Simulation summary

In experiments on unstrained Ni0.5Pt0.5 (alloy, Fm-3m), the ordered moment is 0.28 μB (for Ni, magnetic diffuse neutron scattering). At the DFT-PBEsol level, rhombohedral NiPt (space group R-3m, no. 166) (+1% (11-20) biaxial strain) shows a DOS within ~0.2 eV of EF of 1.493 states/eV per atom, a mean carrier speed at the Fermi energy of 3.314 10⁵ m/s, an electron spin polarization in an energy window around EF of -65.22 %, a max. atomic spin moment ms of 0.775 Bohr magnetons, a strain energy Es of 3.572 meV atom⁻¹ and a mean biaxial stress (tension positive) of 4.305 GPa.

According to HISS+SOC, a (10-10) thin film of Sn3NiRu2Sc3 (film thickness ~13 Å, plane indexed on the ordered lattice) has a DOS within ~0.2 eV of EF of 0.583 states/eV per atom.

According to DFT-HSE06, cubic ZnCu4Hf (space group F-43m, no. 216) (-1.5% [110] uniaxial strain) has a DOS within ~0.2 eV of EF of 0.107 states/eV per atom.

At the DFT (LDA) level, hexagonal Rh3W (space group P63/mmc, no. 194) shows a DOS within ~0.2 eV of EF of 0.753 states/eV per atom.

According to rVV10, monoclinic SnHf2S4TeSe (space group Cm, no. 8) (shear strain of +2.25% between the [100] and [010] directions) has a DOS within ~0.2 eV of EF of 0.243 states/eV per atom and a τ_shear of 0.220 GPa.

According to DFT-HSE06, monoclinic Ta2GeSi3 (space group Cm, no. 8) has a DOS within ~0.2 eV of EF of 0.229 states/eV per atom.

According to HSE12s+SOC, trigonal Pt2HfSe5Te (space group P3m1, no. 156) has a DOS within ~0.2 eV of EF of 0.069 states/eV per atom.

According to OFR2, WC-type zirconium monotelluride (+0.75% [11-20] uniaxial strain) has a DOS within ~0.2 eV of EF of 0.154 states/eV per atom, a mean carrier speed at the Fermi energy of 2.614 10⁵ m/s, a strain energy Es of 0.371 meV atom⁻¹ and a uniaxial normal stress (compression negative) of 0.689 GPa.

According to DFT-PBEsol, trigonal TiVSiC3 (space group P3m1, no. 156) (P = 3 GPa) has a DOS within ~0.2 eV of EF of 0.425 states/eV per atom.

At the DFT-HSE06 level, the MoSi2-type AlAu2 (101) surface (film thickness 9.3 Å) shows a DOS within ~0.2 eV of EF of 0.266 states/eV per atom.

At the WC level, monoclinic Mo5Sc (space group C2/m, no. 12) (-1.5% (001) biaxial strain) shows a DOS within ~0.2 eV of EF of 0.698 states/eV per atom, a strain energy Es of 9.761 meV atom⁻¹ and a mean biaxial stress (tension positive) of -6.496 GPa.

At the TM level, tetragonal RuHfY4 (space group P4/mmm, no. 123) shows a DOS within ~0.2 eV of EF of 1.238 states/eV per atom.

At the DFT-r2SCAN level, tetragonal Ni5Mn4 (space group I4/mmm, no. 139) (remark: not the ground state) shows a DOS within ~0.2 eV of EF of 0.604 states/eV per atom, an electron spin polarization in an energy window around EF of -46.01 %, a G_VRH of 69.76 GPa, a modulus of elasticity (Hill average) of 177.5 GPa, a c11 of 255.5 GPa and a c12 of 53.14 GPa.

According to PBEsol+SOC, trigonal FeBaGeO6 (space group P312, no. 149) has a DOS within ~0.2 eV of EF of 0.470 states/eV per atom, a max. atomic spin moment ms of 1.839 Bohr magnetons and a magnitude of the largest atomic orbital magnetic moment of 0.002 Bohr magnetons.

According to PBEsol+SOC, cubic VMnBa2O6 (space group Fm-3m, no. 225) (P = 10 GPa) has a DOS within ~0.2 eV of EF of 0.227 states/eV per atom, a max. atomic spin moment ms of 2.236 Bohr magnetons and a magnitude of the largest atomic orbital magnetic moment of 0.013 Bohr magnetons.

At the AM05+SOC level, cubic Co5Zr (space group F-43m, no. 216) shows a DOS within ~0.2 eV of EF of 1.349 states/eV per atom, a max. atomic spin moment ms of 1.685 Bohr magnetons and a magnitude of the largest atomic orbital magnetic moment of 0.100 Bohr magnetons.

At the r2SCAN+SOC level, tetragonal RhCoTi4 (space group P4/mmm, no. 123) shows a DOS within ~0.2 eV of EF of 0.625 states/eV per atom.

At the DFT-PBEsol level, Cu7Au (space group P-6m2) shows a DOS within ~0.2 eV of EF of 0.339 states/eV per atom.

At the DFT-PBEsol level, tetragonal CuPtW (space group P4/nmm, no. 129) shows a DOS within ~0.2 eV of EF of 0.471 states/eV per atom, a G_VRH of 101.1 GPa, a modulus of elasticity (Hill average) of 267.1 GPa, a c11 of 464.1 GPa, a c12 of 139.5 GPa and a c13 of 185.1 GPa.

At the optB86b-vdW level, NbO (space group P-6m2) shows a DOS within ~0.2 eV of EF of 0.529 states/eV per atom and a mean carrier speed at the Fermi energy of 6.084 10⁵ m/s.

At the DFT-r2SCAN level, orthorhombic Co2TaB4 (space group Immm, no. 71) shows a DOS within ~0.2 eV of EF of 0.246 states/eV per atom.

At the DFT-HSE06 level, Pd2AuIn (space group P4/mmm) shows a DOS within ~0.2 eV of EF of 0.162 states/eV per atom and a mean carrier speed at the Fermi energy of 7.310 10⁵ m/s.

According to DFT-PBEsol, tetragonal AlCdZr2 (space group P4/mmm, no. 123) (same cell size and shape as Zr2ZnAl) has a DOS within ~0.2 eV of EF of 0.808 states/eV per atom, a mean carrier speed at the Fermi energy of 3.533 10⁵ m/s, a G_VRH of 51.47 GPa, a modulus of elasticity (Hill average) of 137.7 GPa, a c11 of 161.4 GPa and a c12 of 124.4 GPa.

At the optB88-vdW level, InGa2Ge (space group Pmmm) (remark: doubtful: the k-mesh, or the interpolation on it, may be too coarse) shows a DOS within ~0.2 eV of EF of 0.456 states/eV per atom and a mean carrier speed at the Fermi energy of 8.771 10⁵ m/s.

At the LAK level, orthorhombic Bi4Mg4CaBa (space group Cmmm, no. 65) shows a DOS within ~0.2 eV of EF of 0.032 states/eV per atom.

According to BEEF-vdW, orthorhombic Zr5C4N (space group Immm, no. 71) has a DOS within ~0.2 eV of EF of 0.174 states/eV per atom.

At the DFT-r2SCAN level, GaAlNAs (space group R3m) (+3.6% shear strain between [0001] and [11-20]) shows a DOS within ~0.2 eV of EF of 0.100 states/eV per atom, a Drude plasma energy ħω_p averaged over directions of 1.801 eV, an orientation-averaged ρλ product of 71.81 10⁻¹⁶ Ω m², a strain energy Es of 3.206 meV atom⁻¹ and a τ_shear of 1.762 GPa.

According to DFT-r2SCAN, tetragonal CuHfSiP (space group P4/nmm, no. 129) has a DOS within ~0.2 eV of EF of 0.155 states/eV per atom.

At the optB88-vdW level, monoclinic TiHfTe4 (space group P2/m, no. 10) shows a DOS within ~0.2 eV of EF of 0.374 states/eV per atom, a G_VRH of 18.39 GPa, a modulus of elasticity (Hill average) of 45.72 GPa and an isotropic Poisson ratio (VRH) of 0.243.

At the r2SCAN+SOC level, trigonal LaAl2SiSn (space group P3m1, no. 156) shows a DOS within ~0.2 eV of EF of 0.375 states/eV per atom.

According to optB88-vdW, tetragonal Sn2Ru (space group I4/mcm, no. 140) (+2% biaxial strain in (110), no Poisson relaxation) has a DOS within ~0.2 eV of EF of 0.755 states/eV per atom, a strain energy Es of 11.81 meV atom⁻¹ and a mean biaxial stress (tension positive) of 4.231 GPa.

According to DFT-PBEsol, tetragonal Rh6MnTa (space group P4/mmm, no. 123) has a DOS within ~0.2 eV of EF of 0.944 states/eV per atom, an electron spin polarization in an energy window around EF of 33.13 % and a max. atomic spin moment ms of 3.014 Bohr magnetons.